| formula | volume of the conventional unit cell [Å³], experimental |
|---|---|
| NiGa2S4 (trigonal layered, P-3m1, Z = 1) | 136.7 |
| CeZn11 (I41/amd, Z = 4, 293 K, diffraction) | 779.7 |
| Cd2As3I (C2/c, 24 atoms per cell, diffraction) | 632.5 |
| ScRh2Ga (Fm-3m, 16 atoms per cell, polycrystal, Guinier powder XRD) | 237.4 |
| TiAs (β, NiAs type, P63/mmc, 4 atoms per cell) | 70.57 |
| Sn3BF9 (P21/c, 52 atoms per cell, diffraction) | 840.9 |
| NbFeSb (F-43m, Z = 4, 300 K, powder XRD) | 211.3 |
| ThV2SeO9 (Pbcm, 52 atoms per cell, 100 K, diffraction) | 708 |